* ZrRu(100)/indium oxide (100): r2SCAN+rVV10 minimum interfacial distance 1.99 Å
* LaAs2 (lanthanum arsenide) in #14: r2SCAN and r2SCAN+rVV10 ε_s 22.5
* ScInO3 in R-3: r2SCAN bulk-to-shear modulus ratio 2.37, longitudinal speed of sound 7.12 km s⁻¹, transverse sound velocity 3.70 km s⁻¹, average sound velocity 4.14 km s⁻¹, T_Debye 535 K, theoretical minimum κ_L 1.5 W/(m K)
* SrGaAsO in #186: r2SCAN C11 133 GPa, C12 48.0 GPa, C13 34.9 GPa, C33 96.3 GPa, C44 34.9 GPa
* Y6AgTe3Se2 in #12: r2SCAN+rVV10 unscreened intraband plasma energy 2.43 eV, smallest principal value of unscreened ħω_p 2.34 eV, position of the lowest plasmon resonance 15.44 eV, localised surface plasmon Q factor (−ε_1/ε_2) for 633 nm light 0.15, solar absorptivity of the opaque material 54 %, visible light transmittance of a 10 nm film 55 %
* Nb12Zn3Al in Pmmm: r2SCAN plasma energy ħω_p 3.71 eV, v_F,rms 3.15 ×10⁵ m/s, ρ_0 × λ 12.3 ×10⁻¹⁶ Ω m², ħω_p,min 3.56 eV, ω_p,max 3.82 eV, product of resistivity and electron mean free path along the most favourable axis 11.6 ×10⁻¹⁶ Ω m²
* amorphous zinc indium gallium silicon oxide (Zn0.46In0.2Ga0.17Si0.17O1.355): r2SCAN+rVV10 (remark: a learned potential made the glass) c_v (harmonic, 100 K) 0.217 J/g·K, c_v (harmonic, 150 K) 0.310 J/g·K, c_v (harmonic, 200 K) 0.383 J/g·K, c_v (harmonic, 250 K) 0.437 J/g·K, c_v (harmonic, 300 K) 0.479 J/g·K, c_v (harmonic, 400 K) 0.534 J/g·K
* Sc2VRe3 intermetallic in #166: r2SCAN theoretical band gap 0.00 eV
* xenotime-type LuPO4, -3% strain applied along the [001] axis: r2SCAN minimum optical phonon frequency ω_min at the Γ point (imaginary modes negative) 111.2 cm-1, mean phonon thermal conductivity κ_ph at a temperature of 300 K 17.13 W/(m K), lattice thermal conductivity perpendicular to the c axis at 300 K 14.86 W/(m K), phonon thermal conductivity along the c-axis at 300 K 21.67 W/(m K), mean κ_lat of the monoisotopic crystal at T = 300 K 17.15 W/(m K) [measured: unstrained LuPO4 (I41/amd): thermal conductivity 11.97 W/(m K) (polycrystal, 98% dense, 293 K, from thermal diffusivity and specific heat)]
* Be5O5H in #8: DD-r2SCANH DD-r²SCANH direct–fundamental gap difference E_g,dir − E_g 0.48 eV
* wolframite-type ScNbO4 in #13, substitutional nitrogen on the oxygen site (N_O), 4g (0.28, 0.39, 0.06): r2SCAN with HSE06 band edges (remark: further charges may be stable) ZPL energy for electron capture by the 0 charge state 3.06 eV
* MnFe5PtNi in Amm2: GAM DOS within ~0.2 eV of E_F 0.769 states/eV per atom, DOS spin polarization near E_F -59.30 %, largest local magnetic moment (spin contribution) 3.703 μ_B
* SrRh2P2 (strontium rhodium phosphide) in #139: r2SCAN superconducting pairing gap 0.35 meV, spread in the pairing gap Δ 71 %, London penetration length 57 nm, ξ 180 nm, γ (with electron-phonon mass enhancement) 10 mJ/(K² mol of formula units), DOS at E_F summed over both spin channels 0.56 per eV per atom
* BaPdS2 (barium palladium sulfide) in #63, sulfur self-interstitial (S_i): HSE06 transition level ε(2+/0) measured from the VBM 0.01 eV, transition level ε(2+/0) measured down from the CBM 1.18 eV
* Zr2Se3S3 in Pm: r2SCAN+rVV10 E_form -1.31 eV/atom
* Mg2ZnMoO6 in R3, electrons: HSE06 + spin-orbit coupling S at carrier concentration 1e+18 cm⁻³ and T = 300 K -753 μV K⁻¹, S at carrier concentration 1e+19 cm⁻³ and T = 300 K -555 μV K⁻¹, S at carrier concentration 1e+20 cm⁻³ and T = 300 K -358 μV K⁻¹, S at carrier concentration 1e+21 cm⁻³ and T = 300 K -174 μV K⁻¹
* YbRhIn5 intermetallic in #123, substitutional calcium on the ytterbium site (Ca_Yb), 1/4 substitution: HSE12s (remark: doubtful) DOS within ~0.4 eV of E_F 0.333 states/eV per atom
* Sc6RuP2 (scandium ruthenium phosphide) in #189: r2SCAN intensity reflection coefficient at 450 nm 42 %, intensity reflection coefficient at 550 nm 36 %, intensity reflection coefficient at 633 nm 45 %, intensity reflection coefficient at 650 nm 48 %
* Hf5Ti2N3 (hafnium titanium nitride) in #166: r2SCAN E_form -1.15 eV/atom
* C12H12S4 in P21/c, at 2 GPa: r2SCAN+D3(BJ) average volume per atom 9.1 A^3/atom [measured: C12H12S4 (P21/c) at ambient pressure: volume 10.66 Å³/atom (296 K, diffraction)]
* V6Mo5Ir intermetallic in #71: r2SCAN unscreened intraband plasma energy 5.77 eV, smallest principal value of unscreened ħω_p 5.54 eV, position of the lowest plasmon resonance 11.30 eV, localised surface plasmon Q factor (−ε_1/ε_2) for 633 nm light 0.09, solar absorptivity of the opaque material 34 %, visible light transmittance of a 10 nm film 15 %
* CaMnTiN3 in Pnma: r2SCAN average volume per atom 11.6 A^3/atom
* CaFe2O4-type BaHo2O4, evaluated at temperature T = 300 K: r2SCAN median mean free path of heat-carrying phonons 40 nm, v_median of heat-carrying phonons 2.5 km s⁻¹, κ-weighted median phonon relaxation time 14 ps
* BaPdSn2Si (barium palladium tin silicide) in #107: r2SCAN CIELAB lightness L* 79, a* (CIELAB colour) -3, CIELAB yellow-blue coordinate b* -2, CIE 1976 a,b chroma 3
* beta-Li3TaO4, substitutional titanium on the tantalum site (Ti_Ta): r2SCAN with HSE06 band edges (remark: further charges may be stable) transition level ε(0/-) measured from the VBM 1.42 eV, transition level ε(0/-) measured down from the CBM 4.79 eV, transition level ε(-/2-) measured from the VBM 5.73 eV, transition level ε(-/2-) measured down from the CBM 0.48 eV
* NiTi(PO4)2 in #11: r2SCAN+U zz component of the Ni electric-field-gradient tensor in its principal axis system -8.80 ×10²¹ V/m², quadrupole asymmetry parameter for nickel 0.02, magnitude of C_Q(Ni) 34.5 MHz, highest nuclear quadrupole resonance frequency of nickel 17.2 MHz, zz component of the Ti electric-field-gradient tensor in its principal axis system 5.39 ×10²¹ V/m², quadrupole asymmetry parameter for titanium 0.86
* La6Ag5In intermetallic in #65: r2SCAN zz component of the In electric-field-gradient tensor in its principal axis system -3.22 ×10²¹ V/m², quadrupole asymmetry parameter for indium 0.58, magnitude of C_Q(In) 60.1 MHz, highest nuclear quadrupole resonance frequency of indium 9.74 MHz
* LaTaO4 in C2/c: r2SCAN net magnetic moment μ 0.00 Bohr magnetons per atom
* ZnCdSb2P2 in #6, m/n superlattice, m = 1, n = 1: HSE06 average volume per atom 22.0 A^3/atom
* strontium metasilicate (10-1)/antimony triiodide (0001): r2SCAN+rVV10 ideal work of separation 0.353 J/m2, minimum interfacial distance 2.01 Å, interfacial dipole shift -0.561 eV
* ZnGaAl5 intermetallic in #123: r2SCAN (remark: metallic, and in good metals electrons carry most of the heat) bulk-to-shear modulus ratio 3.95, longitudinal speed of sound 5.25 km s⁻¹, transverse sound velocity 2.28 km s⁻¹, average sound velocity 2.58 km s⁻¹, T_Debye 298 K, theoretical minimum κ_L 0.82 W/(m K)
* Ba2CaFeV2F14 in #15: r2SCAN+U distance to the convex hull 0.0 meV per atom, D_calc 4.46 g/cc